Computed values

When Am(SO4)(OH) in P21/c is calculated with r2SCAN meta-GGA, the net magnetic moment μ is 0.75 μB/atom.
When USbSe in P4/nmm is calculated with r2SCAN+rVV10, the net magnetic moment μ is 0.93 μB/atom. When it is measured, the saturation moment per atom is 0.56 μB (5 K, spontaneous moment from easy-axis magnetisation).